DFT results

## ZrPt3 in #194
r²SCAN results
ρ_calc: 17.24 g/cm³
crystal binding energy relative to isolated atoms: 6.78 eV/atom
N(EF): 0.178 per eV per atom

## ordered Ba1.5Ca0.5Zn in #99
r²SCAN+rVV10 results
ρ_calc: 4.13 g/cm³
energy above the convex hull of competing phases: 26 meV/atom
crystal binding energy relative to isolated atoms: 2.17 eV/atom
N(EF): 0.92 per eV per atom

## CaSc2O4 in #63
r²SCAN results
ρ_calc: 3.89 g/cm³
energy above the convex hull of competing phases: 16 meV/atom
crystal binding energy relative to isolated atoms: 6.75 eV/atom
lab value: CaSc2O4 (Pnma): density = 3.89 g/cm³

## SrCuTeF in P4/nmm
r²SCAN results
ρ_calc: 5.962 g/cm³
average nearest-neighbor distance: 2.585 Å
lattice parameter a: 4.246 Å
c-axis length: 9.201 Å
average Te-site bond length (4 nearest neighbors): 2.658 Å
lab value: a = 4.247, c = 9.2 Å (diffraction cell quoted from ICSD entry 183708)

## Ru34AlO2 in #164
r²SCAN results
ρ_calc: 11.96 g/cm³
energy above the convex hull of competing phases: 24 meV/atom
crystal binding energy relative to isolated atoms: 6.26 eV/atom
N(EF): 0.72 per eV per atom

## amorphous Ti38Zr34Ta28 oxide
r²SCAN+rVV10 results
remark: a learned potential made the glass
density d: 5.69 g/cm³

## YZrIrO6 in #107
r²SCAN results
ρ_calc: 7.87 g/cm³
energy above the convex hull of competing phases: 173 meV/atom
crystal binding energy relative to isolated atoms: 6.27 eV/atom

## ordered Hg0.25Cd0.75Te in #215
r²SCAN results
ρ_calc: 6.16 g/cm³
energy above the convex hull of competing phases: 4 meV/atom
crystal binding energy relative to isolated atoms: 2.07 eV/atom

## BaPtZn in #129
r²SCAN results
ρ_calc: 8.74 g/cm³
crystal binding energy relative to isolated atoms: 3.76 eV/atom
N(EF): 0.282 per eV per atom

## NaSr2IO6 in #14
r²SCAN+rVV10 results
ρ_calc: 5.25 g/cm³
energy above the convex hull of competing phases: -59 meV/atom
crystal binding energy relative to isolated atoms: 4.42 eV/atom

## FeCo3Ga4 in #123
r²SCAN results
ρ_calc: 8.88 g/cm³
energy above the convex hull of competing phases: 81 meV/atom
crystal binding energy relative to isolated atoms: 3.91 eV/atom
N(EF): 0.24 per eV per atom

## La2YAg3O6 in #12
PBEsol results
ρ_calc: 6.058 g/cm³
average nearest-neighbor distance: 2.102 Å
lattice parameter a: 16.24 Å
lattice constant b: 3.687 Å
c-axis length: 7.411 Å
angle β between the conventional lattice vectors a and c: 103.7 °

## CoCu6Ga8 in #221
r²SCAN results
ρ_calc: 8.17 g/cm³
energy above the convex hull of competing phases: 130 meV/atom
crystal binding energy relative to isolated atoms: 3.40 eV/atom
N(EF): 0.28 per eV per atom

## KAgAl2S4 in Pbca
r²SCAN+rVV10 results
ρ_calc: 3.09 g/cm³
crystal binding energy relative to isolated atoms: 4.16 eV/atom

## Mo3Ni3C in #227
r²SCAN results
ρ_calc: 9.53 g/cm³
energy above the convex hull of competing phases: 45 meV/atom
crystal binding energy relative to isolated atoms: 5.54 eV/atom
N(EF): 1.10 per eV per atom

## Fe2InS2 in I4/mmm
r²SCAN results
ρ_calc: 5.606 g/cm³
average nearest-neighbor distance: 2.391 Å
lattice parameter a: 3.640 Å
c-axis length: 12.99 Å
average In-site bond length (20 nearest neighbors): 3.542 Å